V [Im-3m, No. 229] | GGA-PBEsol | bulk modulus K 197 GPa [expt.: bulk modulus 155 GPa (bcc)]
cubic PbHfO$_{3}$ [Pm-3m, No. 221] | HSE | theoretical E$_{g}$ (direct) 3.50 eV | mass per unit volume 10.21 g/cc | decomposition energy ΔE$_{d}$ (compound minus competing phases) 79 meV/atom [expt.: PbHfO3 (perovskite, Pbam): band gap 3.4 eV (optical measurement)]
BaUWO$_{7}$ [Cmcm, No. 63] | r2SCAN+rVV10 | modulus of elasticity in shear 31 GPa | Young's modulus of elasticity 82 GPa
HfBe [Cmmm, No. 65] | GGA-PBEsol | bulk modulus K 129 GPa
α-Sn [Fd-3m], +2.4% biaxial strain in the (111) plane, other dimensions held | GGA-PBE | DOS within ~0.2 eV of E$_{F}$ 0.110 states/eV per atom | strain energy E$_{s}$ 9.361 meV/atom | average in-plane stress (σ$_{xx}$ + σ$_{yy}$)/2 (tensile > 0) 1.860 GPa
Ba$_{3}$Sr$_{2}$Ge$_{3}$ [Ima2, No. 46] | r²SCAN | mass per unit volume 4.63 g/cc | decomposition energy ΔE$_{d}$ (compound minus competing phases) 49 meV/atom | cohesive energy E$_{c}$ 3.30 eV/atom | density of states at the Fermi level 0.37 per eV per atom
Ni3AuN [Pm-3m, #221] | r²SCAN | magnetization M 0.17 μB/atom
TlTaSe$_{3}$ [Cmc2$_{1}$, No. 36] | HSEsol | theoretical band-gap energy 0.00 eV
Li3CuFe2O6 [C2/m] | r2SCAN+U | V/N 8.9 Å³ per atom
2H-Ag, at 1.5 GPa | SCC-DFTB (tight binding) | minimum optical phonon frequency ω$_{min}$ at the Γ point (imaginary modes negative) 39.21 cm-1
Tl$_{2}$Sn$_{2}$S$_{5}$ [C2/c, No. 15] | r²SCAN | mass per unit volume 5.56 g/cc | decomposition energy ΔE$_{d}$ (compound minus competing phases) -1 meV/atom | cohesive energy E$_{c}$ 3.33 eV/atom [expt.: density 5.73 g/cm³ (monoclinic, calculated from lattice parameters, X-ray)]
In2Ge2O7 [Fd-3m], Mg substituting for In, 1 in 8 | GGA-PBEsol (remark: doubtful) | total magnetic moment per cell 0.000 μB | highest spin moment of any atom 0.000 μB